DFT results

SmPd2Ga2 (space group I4/mmm, #139) was studied in DFT-r2SCAN, where its resistivity rise at 300 K equals 0.35 % per K, its resistivity at 77 K equals 4.9 μΩ cm, its resistivity of 8nm wire along best of three axes at 300 K equals 33 μΩ cm, its current weighted mean free path at 300 K equals 4.7 nm, its Drude lifetime at 300 K equals 6.7 fs and its electronic thermal conductivity by Wiedemann Franz at 300 K equals 30 W/(m K). Within DFT-r2SCAN, ordered Cd0.8Mg0.2S (space group I-4m2, #119) is found to have a mean electron mass of 0.19 m_e. MoMnFeAl (space group F-43m, #216) was studied in DFT-r2SCAN, where its elastic constant C44 equals 143.2 GPa, its Poisson's ratio (Hill average) equals 0.261, its longitudinal speed of sound in a polycrystal equals 7.469 km/s, its transverse speed of sound in a polycrystal equals 4.251 km/s and its elastic Debye temperature equals 609.5 K. Within DFT-r2SCAN, the Hf 4f core level of Hf3SiO8 (space group I-42m, #121) (reference: hafnium, in space group 194) is found to have a binding energy from the valence band top of 14.47 eV, a binding energy shift of 0.27 eV, an initial state part of the shift of -1.69 eV and a screening part of the shift of 1.96 eV. Fm-3m Ir(111) on P-3m1 Mg3Sb2(0001) was studied in r²SCAN+rVV10, where its shortest distance across equals 2.57 Å and its interface dipole equals 1.98 eV. Within r²SCAN+U, LiMn2(PO4)3 (space group P-1, #2) is found to have a calculated band gap of 2.00 eV. Within DD-RSH-CAM with spin-orbit coupling, Sr2MgTeO6 (space group C2/m, #12) is found to have a calculated excess of the least direct gap over the band gap by DD-RSH-CAM of 0.00 eV. Within DFT (LDA), Ba2TiO4 (space group P21/c) is found to have a calculated least direct gap of 4.42 eV. Within DFT-r2SCAN, Ba2PdAu3 (space group Pmm2, #25) is found to have an elastic constant (C11) of 57.5 GPa, an elastic constant (C12) of 32.9 GPa, an elastic constant (C13) of 32.7 GPa, an elastic constant (C22) of 94.2 GPa, an elastic constant (C23) of 68.5 GPa and an elastic constant (C33) of 93.6 GPa. Y2RuF2 (space group I4/mmm, #139) was studied in DFT-r2SCAN, where its width of hyperbolic range equals 0.30 eV and its mean interband ε2 from 800 to 2500 nm equals 9.4. Within DFT-r2SCAN, Bi2BrF5 (space group Immm, #71) is found to have a distance to the next valence band of 0.05 eV. Within DFT-r2SCAN, Lu4Ru7Ge6 (space group Im-3m, #229) is found to have a quadrupole coupling size (Ge) of 12.2 MHz and a highest NQR line (Ge) of 2.03 MHz. Sc2Te3 (space group P-3m1, #164) was studied in r²SCAN+D3(BJ), where its density equals 5.154 g/cm³, its mean distance to the nearest neighbour equals 2.874 Å, its lattice constant a equals 4.125 Å, its lattice constant c equals 10.34 Å and its mean distance from the Te site to its first shell of neighbours equals 2.939 Å. As measured, Sc2Te3 (Sc2Te3 type, rhombohedral, R-3m) has a density of 5.26 g/cm³ (298 K). AlSe (space group P-6m2, #187) was studied in r²SCAN and r²SCAN+rVV10 (remark: signs depend on the cell's orientation), where its electrons' part of the Pockels coefficient (r22) equals 1.47 pm/V. Within r²SCAN with HSE06 band edges, Sn on As's site in MgAs2 (space group I4122) is found to have a transition level above valence band (+3/+1) of 0.17 eV, a transition level below conduction band (+3/+1) of 1.32 eV, a transition level above valence band (+1/0) of 0.42 eV, a transition level below conduction band (+1/0) of 1.06 eV, a transition level above valence band (0/-1) of 0.75 eV and a transition level below conduction band (0/-1) of 0.73 eV. Cd2ScBiO6 (space group R3, #146) was studied in MS1 (remark: doubtful: it includes the strain energy of another functional's geometry), where its energy of formation equals -1.66 eV/atom. C11H10Cl2N2NiO (space group P-1) was studied in r²SCAN+rVV10, where its net moment equals 0.07 μB/atom. VB2 (space group R-3m, #166) was studied in DFT-PBEsol, where its lowest optical phonon at the zone centre (negative if imaginary) equals 288.6 cm⁻¹. Within DFT-HSE06, a (001)-oriented AgFe(SO4)2 surface (space group C2/m, #12) (outermost layer a half-occupied layer of Ag, subsurface O, from the bulk band edges) is found to have a surface electron affinity of 4.26 eV. Sc4MgRu2Ga (space group R-3m, #166) was studied in DFT-r2SCAN, where its field gradient Vzz (Mg) equals -0.28 ×10²¹ V/m², its field gradient's asymmetry (Mg) equals 0.00, its quadrupole coupling size (Mg) equals 1.35 MHz, its highest NQR line (Mg) equals 0.404 MHz, its field gradient Vzz (Ru) equals -1.41 ×10²¹ V/m² and its field gradient's asymmetry (Ru) equals 0.00. Magnéli phase V7O13 was studied in DFT-r2SCAN, where its volume equals 9.9 Å³/atom. Experimentally, it has a volume of 9.93 Å³/atom (diffraction). Within r²SCAN + spin-orbit coupling, p-type transport in Ca3W2N6 (space group I4/mmm, #139) (remark: The undoped crystal's own electrons and holes change the coefficient by 10 μV/K or more up to 10²¹ per cm³ at 300 K, up to 10²¹ at 600 K and up to 10²¹ at 900 K, and the second set's often at heavier doping and lower temperature too. Those values hang on the overlap, and on giving electrons and holes the same relaxation time. r2SCAN can close a real gap. HSE06 gives these bands no gap) is found to have a Seebeck coefficient at 300 K (doping 1e+18 per cm³) of 3 μV/K, a Seebeck coefficient at 300 K (doping 1e+19 per cm³) of 3 μV/K and a Seebeck coefficient at 300 K (doping 1e+21 per cm³) of 4 μV/K. Within DFT-r2SCAN, Nb5Rh4Pd (space group P4/mmm, #123) is found to have a field gradient Vzz (Pd) of -1.59 ×10²¹ V/m², a field gradient's asymmetry (Pd) of 0.00, a quadrupole coupling size (Pd) of 25.3 MHz and a highest NQR line (Pd) of 7.60 MHz. Within DFT-r2SCAN, Sr2(O2)F2 (space group C2/m, #12) is found to have an energy of formation of -3.15 eV/atom. Hf2V3Ni (space group R-3m, #166) (lattice fixed to that of Ta2V3Ni) was studied in PBEsol+DMFT, where its largest lasting moment of a d shell in the paramagnet equals 0.227 μB, its largest instantaneous moment of a d shell equals 1.889 μB and its mass enhancement of the quasiparticles equals 1.226. VSn2TaO8 (space group Immm, #71) was studied in PBEsol+DMFT, where its largest lasting moment of a d shell in the paramagnet equals 1.952 μB and its largest instantaneous moment of a d shell equals 2.148 μB. olivine Fe2SiS4 was studied in DFT-r2SCAN, where its calculated band gap equals 0.44 eV. As measured, it has a band gap of 1.54 eV (direct). Co2PdPtGe2 (space group P21/m) was studied in DFT-r2SCAN, where its calculated band gap equals 0.00 eV. Within DFT-r2SCAN, ErCoH6 (space group R-3m, #166) is found to have an electron density of states mass of 2.3 m_e, an effective density of conduction states at 300 K of 8.8e+19 per cm³, a distance to the next conduction band of 2.82 eV, a hole mass of 0.46 m_e, a hole density of states mass of 0.80 m_e and an effective density of valence states at 300 K of 1.8e+19 per cm³. Ti3Co2Ir (space group P-3m1) was studied in DFT-r2SCAN, where its elastic constant (C11) equals 314 GPa, its elastic constant (C12) equals 130 GPa, its elastic constant (C13) equals 123 GPa, its elastic constant (C33) equals 315 GPa, its elastic constant (C44) equals 86.9 GPa and its elastic constant (C14) equals -7.8 GPa. tungsten disilicide (001) [I4/mmm] grown on zinc oxide (10-10) [P6_3mc] was studied in r²SCAN+rVV10 (remark: this method failed a lab check: work of separation), where its work of separation equals 2.33 J/m². CoPdF6 (space group R-3, #148) was studied in r²SCAN+U, where its elastic constant (C11) equals 72.7 GPa, its elastic constant (C12) equals 7.5 GPa, its elastic constant (C13) equals 40.2 GPa, its elastic constant (C33) equals 99.4 GPa, its elastic constant (C44) equals 51.4 GPa and its elastic constant (C14) equals -22.7 GPa.